Computed values

r2SCAN+rVV10 predicts that CrFeSe4 [C2/m, monoclinic] has an average volume per atom of 20 Å³ per atom.
r²SCAN predicts that Al2Au4MgSc [R-3m, rhombohedral] has an average volume per atom of 17 Å³ per atom.
r²SCAN gives AlPdZrLi [F-43m, cubic] an average volume per atom of 16 Å³ per atom.
HSE06 predicts that K2Mo2O7 (potassium dimolybdate) [C2/c, monoclinic] has an average volume per atom of 19 Å³ per atom. In the lab, K2Mo2O7 (P-1) shows a volume of 15.79 Å³/atom (diffraction).
r2SCAN+rVV10 predicts that TcIn36Te17Se18 [P3m1, trigonal] has an average volume per atom of 32 Å³ per atom.
LDA predicts that Cs3HF2 [P-3m1, trigonal] has an average volume per atom of 26 Å³ per atom.
r²SCAN predicts that YPd3Ge2 [C2/m] has an average volume per atom of 18 Å³ per atom.
r²SCAN predicts that V4MgCu3O14 [P1, triclinic] has an average volume per atom of 13 Å³ per atom.